{"formula": "cubic dimagnesium germanide", "case": "at 4.5 GPa", "xc": "LDA", "atomic volume [Å³/atom]": 19.8}
{"formula": "MnRh2TeSe3", "sg": "Imm2", "xc": "r²SCAN+rVV10", "atomic volume [Å³/atom]": 21.6}
{"formula": "TaNbC₂", "sg": "P4/mmm, tetragonal", "case": "1 + 1 superlattice", "xc": "MACE-MPA-0 (machine-learned potential)", "atomic volume [Å³/atom]": 11.3}
{"formula": "RbNbPdAs₂", "sg": "I4̄m2, tetragonal", "xc": "r²SCAN", "atomic volume [Å³/atom]": 25.1}
{"formula": "zinc-blende gallium mononitride", "xc": "r²SCAN", "atomic volume [Å³/atom]": 11.4, "measured": "GaN (P63mc): volume = 11.52 Å³/atom (diffraction)"}
{"formula": "Al3P2As", "sg": "I-4m2", "xc": "PET-MAD-S 1.6 (machine-learned potential)", "atomic volume [Å³/atom]": 21.3}
{"formula": "TaMo", "sg": "P4/mmm, tetragonal", "case": "3 + 3 superlattice", "xc": "EAM (force field)", "atomic volume [Å³/atom]": 16.7}
{"formula": "KHgSb", "sg": "P6₃/mmc, hexagonal", "xc": "HSEsol", "atomic volume [Å³/atom]": 33.9}